Calculated properties

- Mg5Pb (R3): r2SCAN energy of formation 0.0 eV/atom
- beryllium-doped GaAs with a dopant concentration of 10^18.85 cm⁻³, grown at 900 °C and anion share 0.78: VASP (PBEsol) (remark: in holes, at the solubility limit) log10 of the doping limit per cm³ 20.83
- 3R-WS2, two-dimensional structure, 1-layer-thick film: r2SCAN+D3(BJ) cleavage energy 0.5 J/m2
- hcp Lu, -2% uniaxial deformation along [0001]: PBE lowest optical phonon at the zone centre (negative if imaginary) 76.88 cm⁻¹
- GaS (R-3m), sheet, 2 layers: PBE+D3(BJ) cleavage energy 0.3 J/m2
- L10 PdAu (P4/mmm): PBEsol volume 16 Å³/atom
- LiMgBN2 (R3m): r2SCAN volume 11 Å³/atom
- Sr3ICl5 (R3m): HSE06+D3 calculated least direct gap 5.70 eV, density 3.46 g/cm³
- Th3Rh2SnSb2 (P3m1): HSE06 calculated band gap 0.2 eV
- Mo3NbN4 (P4/mmm): PET-OMat-S (machine-learned potential) lowest optical phonon at the zone centre (negative if imaginary) -370.6 cm⁻¹
- CoCl2 (Cmce): r2SCAN+rVV10 density 3.46 g/cm³, energy above competing phases -227 meV/atom, cohesive energy 3.61 eV/atom; vs experiment: CoCl2 (R-3m): cohesive energy = 3.47 eV per atom; CoCl2 (hexagonal, R-3m): density = 3.356 g/cm³ (298 K)
- AlB3N4 (P-43m): LDA volume 7 Å³/atom
- Pb2PdI6 (P21/c): r2SCAN+rVV10 density 6.55 g/cm³, energy above competing phases 61 meV/atom, cohesive energy 2.67 eV/atom
- CrVO3 (R-3): r2SCAN+U net moment 0.0 μB/atom
- GdPdAuIn (P4/nmm): r2SCAN largest atomic moment 7.08 μB, magnetisation 1.04 T, size of the spin polarisation at Fermi level 10 %, lead of parallel spins over the best other order 6 meV per magnetic atom
- CaRu2As2 (I4/mmm): PBE density 7.06 g/cm³, energy above competing phases -86 meV/atom, cohesive energy 4.91 eV/atom, states at Fermi level 0.30 per eV per atom
- ordered Cd0.25Hg0.75S (Cm): PBEsol transverse speed of sound in a polycrystal 1.525 km/s, elastic Debye temperature 174.4 K
- RbH2PO4 (P1): HSE06 volume 15 Å³/atom; vs experiment: RbH2PO4 (Fdd2): volume = 13.04 Å³/atom (diffraction)
- InGaN2 (P3m1), +2.4% biaxial strain in the (0001) plane, other dimensions held: HSE06@PBE calculated smallest direct gap 1.182 eV; vs experiment: In0.5Ga0.5N (alloy, wurtzite, P63mc): band gap = 1.75 eV (film, 295 K, optical absorption)
- Tl4PbO3 (R3m): r2SCAN volume 23 Å³/atom
- Ba2OI2 (Ibam): r2SCAN density 4.95 g/cm³, energy above competing phases -40 meV/atom, cohesive energy 4.37 eV/atom
- defect chalcopyrite HgAl2S4: SCAN (remark: doubtful: it includes the strain energy of another functional's geometry) energy of formation -1.0 eV/atom
- GaAs with 1.5×10¹⁴ cm⁻³ Hg at +0.6% strain: effective-mass theory with HSE06 parameters and dopant level binding energy 30.4 meV, rms radius 3.17 nm
- antiperovskite Fe3PdN: PBEsol mean spin polarisation of a current that phonons alone scatter 32 %, largest spin polarisation along any direction of a current that phonons alone scatter 32 %, size of the mean spin polarisation of a current that phonons alone scatter 32 %, phonon-limited resistivity at 300 K along the best direction 30.99 μΩ cm